DFT results

PBEsol on HSE06 bands with spin–orbit coupling run on CuAu-ordered Ga0.5Al0.5N, +1.6% (001) biaxial strain (remark: doubtful) finished: electron drift mobility at 300 K, perpendicular to the strain plane = 881.7 cm²/(V s); vs experiment: Ga0.5Al0.5N (alloy, P63mc): electron mobility 33.6 cm²/(V s) (film, doped, 1.4e+18 carriers per cm³, 295 K, Hall mobility, van der Pauw Hall effect)